Computed values

Task: estimate the r2SCAN meta-GGA result for cubic FeGaGe (F$\bar{4}$3m) (remark: doubtful: a missing or small moment may come from starting with too little spin, or none).
Answer: unit cell dimension a 5.609 Å, D$_{calc}$ 7.460 g cm⁻³ and mean nearest-neighbour distance 2.429 Å

Q: What does r2SCAN+rVV10 give for I-43m Li3NbO4(100) on Fm-3m GeTe(100)?
A: The work of separation is 0.378 J/m^2, the smallest cross-interface atomic separation is 3.12 Å and the dipole potential step across the interface is 0.0133 eV.

Task: estimate the r2SCAN+rVV10 result for tetragonal CaInLa$_2$O (P4/mmm).
Answer: nearest-neighbour bond length d(Ca–O) 2.44 Å, nearest-neighbour bond length d(La–O) 2.53 Å and nearest-neighbour bond length d(La–In) 3.51 Å

Task: estimate the r2SCAN meta-GGA result for rhombohedral AgPd$_2$PtSc$_4$ (R$\bar{3}$m).
Answer: unscreened plasma frequency 4.72 eV, root-mean-square Fermi velocity 5.24 ×10⁵ m/s, electrical resistivity times electron MFP 12.4 ×10⁻¹⁶ Ω m², lowest free-carrier plasma energy 4.70 eV, max. plasma freq. 4.75 eV and product of bulk resistivity and mean free path (ρ$_{0λ}$) along the optimal axis 12.4 ×10⁻¹⁶ Ω m²

Task: estimate the r2SCAN meta-GGA result for orthorhombic BaMg$_2$S$_3$ (Immm).
Answer: bulk modulus K 58 GPa

Q: What does HISS give for In5GaAs2P4 (C2)?
A: The computed direct band gap is 1.651 eV and the hole effective mass (harmonic mean over directions) is 0.181 m0.

Task: estimate the r2SCAN meta-GGA result for the (0001) surface of Ti3O (P312) (ending in half a plane of O over 3 Ti).
Answer: Δz of surface O (positive away from the slab center) -0.26 Å

Task: estimate the HSE06 hybrid DFT result for tetragonal ordered Hg$_{0.75}$Cd$_{0.25}$S (I$\bar{4}$2m).
Answer: computed E$_g$ (direct) 0.82 eV, computed electronic band gap E$_g$ with SOC included 0.80 eV and computed lowest direct energy gap with spin–orbit effects 0.80 eV

Task: estimate the r2SCAN meta-GGA result for monoclinic Ca$_3$CeNp$_2$P$_6$ (C2/m).
Answer: cohesive energy (E$_{coh}$) 4.72 eV/atom, D$_{calc}$ 5.25 g cm⁻³ and formation energy E$_f$ calculated with spin–orbit coupling (SOC) -1.443 eV/atom

Task: estimate the r2SCAN+U result for Co3NbO8 (P1).
Answer: nearest-neighbour bond length d(Co–O) 1.83 Å and nearest-neighbour bond length d(Nb–O) 1.87 Å

Q: What does r2SCAN meta-GGA give for V3Mo3Ge2 (R32)?
A: The elastic stiffness C11 is 392 GPa, the elastic stiffness C12 is 143 GPa, the elastic stiffness C13 is 152 GPa, the elastic stiffness C33 is 382 GPa, the elastic stiffness C44 is 137 GPa and the elastic stiffness C14 is 17.4 GPa.

Task: estimate the r2SCAN meta-GGA result for Y4RhCu3 (Pmm2).
Answer: maximum ρλ over the transport axes 44.2 ×10⁻¹⁶ Ω m²

Q: What does r2SCAN+DMFT at 600 K with a fixed double counting, paramagnetic give for tetragonal NiPd$_2$Zn (P4/mmm)?
A: The DMFT-calculated electronic gap of the paramagnet is 0.0 eV.

Task: estimate the HSE06 hybrid DFT result for triclinic Mn(C$_3$H$_6$O)$_2$(SCN)$_2$ (P$\bar{1}$).
Answer: computed band gap 3.9 eV

Task: estimate the r2SCAN meta-GGA result for Ba2MgSi2O7 (P-421m) (at 300 K).
Answer: wavenumber below which vibrational modes carry 50% of the heat current 45 cm^-1 and wavenumber below which vibrational modes carry 90% of the heat current 296 cm^-1

Q: What does r2SCAN meta-GGA give for tetragonal Cu$_2$O$_8$Sr$_5$ (I4/mmm) (remark: without LO-TO splitting)?
A: The highest phonon wavenumber at q = 0 (without LO–TO splitting) is 576 cm^-1.

Task: estimate the HISS result for orthorhombic Cd$_3$InLa$_6$ (Pmm2) (on the lattice of La6Tl3In) (remark: doubtful: it relaxed to a cell whose proportions differ from the given one's by over 8%).
Answer: computed band gap 0.0 eV

When NaO5V2 (Pmmn) is measured, the volume is 12.12 Å³/atom (diffraction).
Q: What does r2SCAN meta-GGA give for α′-NaO$_5$V$_2$?
A: The volume per atom is 12 Å³ per atom.

Q: What does HSE06 + SOC give for hole carriers in monoclinic As$_2$BaP (C2/m)?
A: The S at carrier concentration 1e+18 cm⁻³ and T = 300 K is 475 μV/K, the S at carrier concentration 1e+19 cm⁻³ and T = 300 K is 278 μV/K, the S at carrier concentration 1e+20 cm⁻³ and T = 300 K is 100 μV/K and the S at carrier concentration 1e+21 cm⁻³ and T = 300 K is 46 μV/K.

Q: What does HSE06 hybrid DFT give for MgMnTe2 (P-3m1)?
A: The computed band gap is 1.3 eV.

Task: estimate the r2SCAN meta-GGA result for KRbAg2O4 (Amm2) (at 7.5 GPa).
Answer: lowest Γ-point phonon frequency excluding acoustic modes (imaginary reported as negative) -61.05 cm^-1, average high-frequency dielectric constant 4.679 and long-wavelength refractive index n$_∞$ averaged over polarisation directions 2.163

Task: estimate the r2SCAN+rVV10 result for orthorhombic Sc$_2$SrTe$_4$ (Cmcm).
Answer: enthalpy of formation -1.6 eV/atom

Task: estimate the r2SCAN meta-GGA result for 6H-silicon carbide (P6$_3$mc) (remark: signs depend on the cell's orientation).
Answer: d33 coefficient for second-harmonic generation -10.5 pm/V and d31 coefficient for second-harmonic generation 5.76 pm/V

Task: estimate the HSE06+D3 result for CdClI (P21/m) (+3.6% uniaxial strain along [001], other dimensions held).
Answer: computed band gap 3.3 eV